Calculated properties

Ti₃GaO [Cmcm, #63] by r2SCAN => bulk elastic modulus 166 GPa
BeSnP2 [I-42d], Al on Sn's site by r2SCAN with HSE06 band edges => acceptor ionization energy (0/−1) 0.04 eV, charge-state transition level (0/−1) under the CBM 1.60 eV
AgSe₃ [I4/mmm, #139] by r2SCAN => cell volume per atom 21.6 Å^3/atom
Zr₃Pt₄Sb₄ [I4̄2m, #121] by r2SCAN => B/G 2.33, speed of sound (longitudinal) 4.40 km s⁻¹, v_t 2.30 km s⁻¹, mean sound velocity v_m 2.57 km s⁻¹, T_Debye 269 K, minimum lattice thermal conductivity 0.62 W/mK
Sr3In2P4 [Pnnm], electrons by r2SCAN+SOC (remark: The undoped crystal's own electrons and holes change the coefficient by 10 μV/K or more up to 10¹⁸ per cm³ at 900 K, and the second set's often at heavier doping and lower temperature too. Those values hang on the gap, and on giving electrons and holes the same relaxation time. r2SCAN usually makes a gap too narrow. HSE06 gives these bands a gap of 1.33 eV) => maximum power factor divided by relaxation time at 300 K 8.2 ×10¹⁰ W/(m K² s), maximum power factor divided by relaxation time at 600 K 20 ×10¹⁰ W/(m K² s), maximum power factor divided by relaxation time at 900 K 29 ×10¹⁰ W/(m K² s)
La₂Fe₂GeSi [P4mm, #99], Feᵢ⁰, 24-atom cell by SCAN => near-Fermi-level density of states (DOS, window half-width ≈ 0.4 eV) 0.777 states/eV per atom
NdGaSb₂(001) slab [I4̄2d, #122], slab: large by the study of adsorption in HSE06 (starting from r2SCAN's structures) => energy of adsorption of CO from the Heyd–Scuseria–Ernzerhof (HSE06) functional -0.54 eV
K₃Te₂S [P6̄2m, #189] by r2SCAN+rVV10 => calculated E_g 0.49 eV
CaNi3(CO3)4 [R32], at 600 K by r2SCAN+U => 90% thermal conductivity accumulation frequency 233 cm^-1
Hf2CuSi [P21/m] by r2SCAN => unscreened Drude plasma frequency ħω_p 3.80 eV, lowest principal unscreened plasma frequency 2.90 eV, first (lowest) plasmon energy 17.53 eV, plasmonic figure of merit −ε′/ε″ at 633 nm 0.11, total solar absorptance of an opaque surface 46 %, daylight transmission at 10 nm thickness 37 %
NpO2F2 [R-3m], +3% uniaxial strain along [11-20] by LDA+U => calculated E_g 3.22 eV
Ca₂Au₂Al(100) slab [C2/c, #15], 14.8 Å film by r2SCAN-L (remark: doubtful: it includes the strain energy of another functional's geometry) => γ_surf 0.64 J/m^2
Mn₂GeSe₄ [I4̄2m, #121], -2.4% uniaxial strain along [001] by PBEsol => cell volume per atom 24.0 Å^3/atom; vs measured: unstrained Mn2GeSe4 (Pnma): volume 23.35 Å³/atom (diffraction)
Y₅Co₂Rh [I4/mcm, #140] by r2SCAN => magnetization M 0.00 μ_B/atom
Sc₆Ni₂Ga [Immm, #71] by r2SCAN => real dielectric function ε_1(633 nm) -2.7, absorptive part ε_2 of the complex permittivity for 633 nm light 18
Sc5SnSi2 [I4/mcm] by r2SCAN => ħω_p 1.88 eV, Fermi velocity v_F (rms) 1.71 ×10⁵ m/s, ρ_0λ product 27.2 ×10⁻¹⁶ Ω m², ω_p,min 1.83 eV, maximum plasma frequency 1.91 eV, ρ × λ (best axis) 26.5 ×10⁻¹⁶ Ω m²
Hf₇W₆O₃₀ [P3, #143] by r2SCAN => lowest zone-center optical phonon frequency (negative if imaginary) 42.68 cm^-1
C₆H₁₀Cl₂N₂ [P1̄, #2] by r2SCAN+rVV10 => ΔE_hull 167 meV atom⁻¹, cohesive energy per atom 4.38 eV/atom, density 1.53 g/cm^3
CTe2 [P42/mnm], at 0.5 GPa by HSE06+D3 => cell volume per atom 36.2 Å^3/atom
BaPdCuAl₅ [Imm2, #44] by r2SCAN => cell volume per atom 19.3 Å^3/atom
Rb3K2OsO6 [C2/m] by HSE06 => calculated smallest direct gap 1.40 eV
TlSrI3 [Cmcm] by r2SCAN+SOC => VB spin splitting 0.00 meV, spin-splitting coefficient α_VB 0.00 eV Å, magnitude of the conduction-band spin splitting 0.00 meV, spin-splitting strength α in the conduction band 0.00 eV Å
RaU(PO₄)₂ [C2/c, #15] by r2SCAN+U => ΔE_hull 0.0 meV atom⁻¹, density 6.62 g/cm^3
LuBiO₄ [P2/c, #13] by GW (G₀W₀@r2SCAN) => calculated E_g 2.05 eV
Cu3Au-type CrPt₃, -3% biaxial strain in the (110) plane by r2SCAN => near-Fermi-level density of states (DOS, window half-width ≈ 0.2 eV) 1.012 states/eV per atom, average electron speed at the Fermi level 3.732 10⁵ m/s, spin polarization P close to the Fermi level 50.55 %, maximum local spin moment 2.882 Bohr magnetons; vs measured: unstrained CrPt3 (Pm-3m): ordered moment 2.88 μB (for Cr, polarized neutron diffraction)
chromic oxide [R3̄c, #167] by r2SCAN+U => average Cr vibrational frequency ω_av 317 cm^-1, average O vibrational frequency ω_av 501 cm^-1
InGa₃Al₄P₈ [R3m, #160] by PBEsol => average electron effective mass 0.35 m₀
AgIn₅Se₈ [P4̄2m, #111] by HSE06 => calculated E_g 1.18 eV; vs measured: band gap 1.1 eV (polycrystal, UV-vis absorption edge)
SrCaP₂(101̄1) slab [P6̄2m, #189] by r2SCAN => γ_surf 0.86 J/m^2
LaH2Br [R-3m] by HSE06+D3 (remark: without LO-TO splitting) => ω_max(Γ) 1116 cm^-1
uranyl dichloride [Pnma, #62], Ta(U) by HSE06 => charge-state transition level (+1/−1) referenced to the VBM 2.12 eV, charge-state transition level (+1/−1) under the CBM 1.31 eV
Cs₂SBr₆ [Fm3̄m, #225] by r2SCAN+rVV10 => EFG tensor eigenvalue V_zz for Cs 0.00 ×10²¹ V/m², EFG tensor eigenvalue V_zz for S 0.00 ×10²¹ V/m², EFG tensor eigenvalue V_zz for Br 53.9 ×10²¹ V/m², EFG asymmetry (Br) 0.00, magnitude of the Br quadrupole coupling constant 402 MHz, frequency of the uppermost Br NQR line 201 MHz